V2HfS4Se2 (P-3m1) / rVV10 / lowest ω_opt(Γ) (< 0 if imaginary) 23.74 cm-1
Mg2CuSn (P21/m) / r2SCAN meta-GGA / average Bader volume per Mg atom 7.2 Å3 / average Bader volume per Cu atom 27.1 Å3 / average Bader volume per Sn atom 36.7 Å3
GaMn4Ge (P2/m) / r2SCAN meta-GGA / maximum magnetic moment on an individual atom 3.61 Bohr magnetons / magnetization 0.00 T / magnitude of the spin polarisation P at the Fermi energy 0.00 % / energetic preference for ferromagnetism over the lowest-lying alternative ordering -124 meV per magnetic atom
TiBi2CaO6 (R3) / r2SCAN meta-GGA / highest linear electro-optical (Pockels) coefficient 13.5 pm/V / largest EO figure of merit n³r 174 pm/V / largest electro-optic n³r normalised to the permittivity along the field 6.63 pm/V
Ba2AuInO4 (P4/mmm) / r2SCAN shifted to the HSE06 gap / photon energy at which the direct absorption coefficient reaches 1 μm⁻¹ 3.37 eV / computed excess of the optical onset over the energy gap 0.60 eV / photon energy at which the direct absorption coefficient reaches 10 μm⁻¹ 4.57 eV / direct-transition absorption coefficient α(589 nm) 0.00 per μm / ideal solar cell efficiency for a 0.5 μm thick absorber with direct absorption only 1.5 %
PaNd2Rb2Se6 (C2/m) / HSE06 hybrid DFT (remark: 4f levels left out) / computed E_g^dir 2.04 eV
RhAl5Te3O18 (131) surface (Cmm2) / r2SCAN meta-GGA / surface energy per unit area 1.6 J m-2
Cu2MnSiS3Se (Cm) / PBEsol0 / largest single-site spin moment (m_max) 4.454 Bohr magnetons
Pt2LaSrP2 (P63/mmc) / r2SCAN meta-GGA / interband contribution to ε_2 at 3 eV 8.6 / interband contribution to ε_2 at 5 eV 6.5
Ni13Ga9 (C2/m) / r2SCAN meta-GGA / reflectance at a wavelength of 450 nm 38 % / reflectance at a wavelength of 550 nm 52 % / reflectance at a wavelength of 633 nm 61 % / reflectance at a wavelength of 650 nm 62 %
C4H4Br4O4Pb3 (Pbcn) / r2SCAN+rVV10 / computed energy band gap 3.6 eV; vs lab value: optical gap = 3.71 eV (at an unstated temperature, from a Tauc plot of absorption)
SnThS3 (P21/m) / MS1 / atomic volume 25 Å3/atom
SrMn(SeO4)2 (R-3), at 300 K / r2SCAN+U / Λ_median of heat-carrying phonons 2.1 nm / median v_g (heat carriers) 2.1 km/s / thermal-conductivity-weighted median phonon lifetime 1.1 ps
RbY(SeO3)Cl2 (P-1), (010) surface, ending in O over Cl / r2SCAN meta-GGA / outward shift δz of outer O atoms with respect to mid-slab -0.14 Å
AlCa2SbO6 (P21/c), holes in the valence band / HSE06 with spin–orbit coupling / (S²σ/τ)_max at T = 300 K 17 ×10¹⁰ W/(m K² s) / (S²σ/τ)_max at T = 600 K 34 ×10¹⁰ W/(m K² s) / (S²σ/τ)_max at T = 900 K 38 ×10¹⁰ W/(m K² s)
ZnRb2CsCl5 (I4/mcm) / r2SCAN with spin–orbit coupling / bandgap (r2SCAN, SOC included) 4.98 eV
Al3RhCa3Si2 (P-62m) / r2SCAN meta-GGA / plasma frequency 3.68 eV / root-mean-square Fermi velocity 3.72 ×10⁵ m/s / ρ·λ 16.7 ×10⁻¹⁶ Ω m² / minimum plasma frequency 2.82 eV / largest principal plasma frequency 4.04 eV / resistivity scaling figure of merit ρλ for the best axis 14.8 ×10⁻¹⁶ Ω m²
tetragonal MoB(001) on a cubic KCl(100) substrate, lattice match 2 / r2SCAN+rVV10 with HSE06 band edges (remark: this method failed a lab check: a barrier's change between two metals on one substrate) / barrier height Φ_Bn 2.73 eV / barrier height Φ_Bp 3.86 eV
ZnMgTe2 (I-42d) / HSEsol+SOC / computed energy band gap 2.4 eV
Ga2Au2HfBa (P-6m2) / DFT (PBEsol) / lowest ω_opt(Γ) (< 0 if imaginary) 57.81 cm-1 / phonon-limited in-plane resistivity ρ_ab at 300 K 45.32 μΩ cm / phonon-limited resistivity along the c axis at 300 K 157.3 μΩ cm / λ_e-ph 0.415 / electronic MFP λ_e (T = 300 K) 4.613 nm
SnRh5Y2B2 (P4/mbm) / r2SCAN meta-GGA / CIELAB lightness L* 75 / color coordinate a* -1 / b* value 3 / chroma C* 3
GaBaSiF (P4/nmm), keeping the BaAlSiF lattice / HSE06 hybrid DFT (remark: doubtful: a control may not isolate what it is meant to, or may not be quite as described) / lowest ω_opt(Γ) (< 0 if imaginary) -106.3 cm-1
PdMoTi3 (Cmcm) / r2SCAN meta-GGA / ε_1 at 633 nm -3.0 / imaginary part of the dielectric function at 633 nm 35
Os5Sc2B4 (Pbam) / r2SCAN meta-GGA / average net Bader charge per Sc atom 1.60 e / average net Bader charge per Os atom -0.43 e / average net Bader charge per B atom -0.27 e